DFT results

Crystal	Symmetry	observed	Theory	Result
Fe3O2(PO4)2	P2_1/c	-	HSE06	electronic permittivity 4.66; refractive index 2.16; birefringence 0.206; reflectance below the gap 0.135; electronic polarisability 22.6 Å³ per formula unit
BN	P-6m2	BN (zincblende, F-43m): electronic permittivity = 4.46 (300 K)	r2SCAN	electronic permittivity 3.72; lowest optical vibration at Γ 41 cm⁻¹; highest vibration at Γ, with the longitudinal shift 1617 cm⁻¹; mean frequency of the polar vibrations 1255 cm⁻¹
defect chalcopyrite HgGa2Te4	-	-	r2SCAN and r2SCAN+rVV10	electronic permittivity 10.0; ionic permittivity 3.81; refractive index 3.16; birefringence 0.034; reflectance below the gap 0.270; electronic polarisability 39.9 Å³ per formula unit
MgTa2O6	P42/mnm	refractive index = 2.07 (in the basal plane, direct focusing in a polarizing microscope)	r2SCAN	electronic permittivity 4.69; ionic permittivity 26.7; refractive index 2.16; birefringence 0.098; reflectance below the gap 0.135; electronic polarisability 13.5 Å³ per formula unit